First-principles data

We ran PBEsol on LiIn3As2S2 in P-4m2 and found that its hole mass (harmonic mean over directions) is 0.128 m_e, its shear modulus (Hill average) is 21.17 GPa, its Young's modulus (Hill average) is 55.04 GPa, its elastic constant C11 is 92.23 GPa and its elastic constant C12 is 24.12 GPa. We ran DD-RSH-CAM on stannite Cu$_2$ZnSiTe$_4$ in I$\bar{4}$2m and found that its calculated widest gap near the Fermi level is 1.203 eV and its calculated gap between filled and empty levels is 1.203 eV. In experiments on it, the band gap is 1.47 eV (stannite, 300 K, direct). When Rb$_2$Hg$_2$IrO$_6$ in P$\bar{1}$ is calculated with r2SCAN, the electron density of states mass is 6.0 m_e, the effective density of conduction states at 300 K is 3.7e+20 per cm³, the distance to the next conduction band of its spin is 0.36 eV, the hole mass is 6.7 m_e, the hole density of states mass is 7.3 m_e and the effective density of valence states at 300 K is 4.9e+20 per cm³. When dellaite (Ca$_6$Si$_3$O$_{11}$(OH)$_2$) is calculated with r2SCAN, the volume is 12 Å³/atom. In the lab, it shows a volume of 12.45 Å³/atom (diffraction). When InSb$_{10}$Te in P3m1 is calculated with r2SCAN+rVV10, the width of the hyperbolic range of photon energy is 0.00 eV, the chroma C* is 5, the lightness L* is 86, the redness a* is -2, the yellowness b* is -4 and the least plasma energy over polarisations is 2.16 eV. When C$_4$H$_8$N$_2$O$_6$U in C2/c is calculated with r2SCAN+rVV10 (remark: without LO-TO splitting), the highest zone-center phonon frequency is 3431 cm-1. When CsRbNaBi in P6$_3$mc is calculated with r2SCAN+rVV10, the mean Bader charge (Cs) is 0.60 e, the mean Bader charge (Rb) is 0.68 e, the mean Bader charge (Na) is 0.74 e and the mean Bader charge (Bi) is -2.02 e. We ran r2SCAN on Ir$_5$PdAl$_6$ in Cmmm and found that its interband ε2 (0.5 eV) is 91, its interband ε2 (0.75 eV) is 41, its interband ε2 (1 eV) is 28, its interband ε2 (1.25 eV) is 23, its interband ε2 (1.5 eV) is 18 and its interband ε2 (2 eV) is 12. When Tb$_3$GaO$_6$ in Cmc2$_1$ (evaluated at temperature T = 300 K) is calculated with r2SCAN, the lattice thermal conductivity is 5.8 W/(m K), the isotopically pure lattice thermal conductivity is 5.8 W/(m K), the lattice thermal conductivity in 100 nm grains is 3.4 W/(m K), the lattice thermal diffusivity is 2.3 mm²/s, the isochoric heat capacity is 2.46 MJ/(m³ K) and the heat capacity weighted anharmonic linewidth percent of frequency is 1.9. We ran PET-MAD-S 1.6 (machine-learned potential) on a Sr substitutional on Ca in Ca$_2$Ni$_3$GaSi$_4$ in P$\bar{4}$m2 (1/8 substitution) and found that its substitution energy is 0.4 eV. When Hf4AuZnN2 in P-6m2 is calculated with r2SCAN, the volume is 16 Å³/atom. We ran PBEsol on the (001) surface of BaTiO3 in C2/c (8.9 Å film) and found that its surface electron affinity is 1.8 eV. Measurements on BaTiO3 (P4mm) find a surface electron affinity of 3.82 eV. When Pt$_2$Au in P$\bar{3}$m1 is calculated with r2SCAN, the mean Bader charge (Pt) is -0.02 e and the mean Bader charge (Au) is 0.05 e. When Pt (100)/TiAlN$_2$ (001) [rock salt (100)] is calculated with r2SCAN+rVV10, the work of separation is 4.63 J/m², the shortest distance across is 2.41 Å and the contact potential is 3.27 eV. We ran r2SCAN on Ru$_2$PtAl$_3$ in P4/mmm and found that its volume is 14 Å³/atom. We ran r2SCAN+U on Mg$_2$HfTiO$_6$ in R3 and found that its volume is 11 Å³/atom.